trigonal NaInHfF₆ (P312), +3% biaxial strain in the (10-10) plane / DFT-r2SCAN / volume: 19 Å³ per atom
TiOCl (Pmmn) / PBE0 / volume: 19 Å³ per atom [experimental value: volume = 17.14 Å³/atom (diffraction)]
tetragonal Ba₄Ag₈SnBiAs₆ (I-42m) / DFT-r2SCAN / volume: 25 Å³ per atom
Ca6HfS8 (Fm-3m), -3% uniaxial strain along [111] / DFT-HSE06 / volume: 24 Å³ per atom
orthorhombic Na₃BaSr₂BiAs₂ (Amm2) / r2SCAN+rVV10 / volume: 30 Å³ per atom
rhombohedral ZrTi₃CrMn₃Fe₄ (R3m) / DFT-r2SCAN / volume: 14 Å³ per atom
orthorhombic YCrFe₁₁ (Imm2) / DFT-r2SCAN / volume: 13 Å³ per atom
Ca2Mg3Pd2 (C2/m), +2% biaxial strain in the (001) plane / DFT-r2SCAN / volume: 23 Å³ per atom